According to rev-vdW-DF2, HfS₄Sn (space group P3m1) ((0001) biaxial strain, ε = -0.75%) has a calculated direct gap E_g,dir of 1.642 eV.
According to GLLB-SC, AsGaIn₂P₂ (space group I4̄m2) ((001) biaxial strain, ε = +3%) has a calculated direct gap E_g,dir of 0.855 eV.
According to GW (G₀W₀@r2SCAN), Hf₃O₁₈Y₄Zr₃ (space group Cm) has a calculated direct gap E_g,dir of 4.483 eV.
According to HSE, As₄CaGa₂Sr₂ (space group C2/m) (-3.6% biaxial strain in (001), no Poisson relaxation) has a calculated direct gap E_g,dir of 0.482 eV.
At the evGW0@PBEsol level, ordered Zr₀.₅Ti₀.₅O₂ (space group C2) ((001) biaxial strain, ε = -1.5%) shows a calculated direct gap E_g,dir of 5.184 eV. Experiment gives unstrained Zr0.5Ti0.5O2 (alloy, Pbcn) a band gap of 3.65 eV (diffuse reflectance at room temperature).
According to HSE, Mg2ZnAs2 (space group Ibam) (-1.5% uniaxial strain along [001]) has a calculated direct gap E_g,dir of 0.582 eV.
At the PBE0-1/3 level, barium disulfide (BaS₂) (space group Immm) shows a calculated direct gap E_g,dir of 3.879 eV.
At the HSEsol level, ordered Sr₀.₂₅Ca₀.₇₅Po (space group Pm3̄m) shows a calculated direct gap E_g,dir of 2.098 eV and a median energy of optical transitions of 5.053 eV.
At the HSE level, GeO₇Sc₂Sn (space group Cm) shows a calculated direct gap E_g,dir of 5.503 eV.
At the HSE level, InNaO₄Sn (space group I4̄) (in the NaInGeO₄ lattice) shows a calculated direct gap E_g,dir of 3.528 eV.
At the SCAN+rVV10 level, STeY (space group Cm) shows a calculated direct gap E_g,dir of 1.407 eV.
At the HSEsol level, Pb₃Se₄Zn (space group P4̄3m) shows a calculated direct gap E_g,dir of 1.518 eV and a median energy of optical transitions of 4.377 eV.
According to HSE, gallium monoxide (GaO) (space group Imm2) has a calculated direct gap E_g,dir of 2.697 eV, a polycrystalline shear modulus in the Voigt-Reuss-Hill approximation of 44.22 GPa, an aggregate Young's modulus Y (VRH) of 113.7 GPa, a ν (Hill average) of 0.285, a polycrystalline longitudinal sound velocity of 5.663 km/s and a polycrystalline transverse sound velocity of 3.106 km/s.
According to HSE06+D3(BJ), C₇H₇N₅O₂S (space group P1̄) (P = 3 GPa) has a calculated direct gap E_g,dir of 4.648 eV.
According to HSE, Mg2CdZn2Se5 (space group I-4m2) (on the lattice of Mg2CdZn2S5) has a calculated direct gap E_g,dir of 3.224 eV.
According to HSEsol, Br₂I₂Rb₂Sn (space group I4/mmm) (in the Rb₂GeBr₂I₂ lattice) has a calculated direct gap E_g,dir of 0.905 eV and a directionally averaged hole effective mass (harmonic mean) of 0.082 mₑ.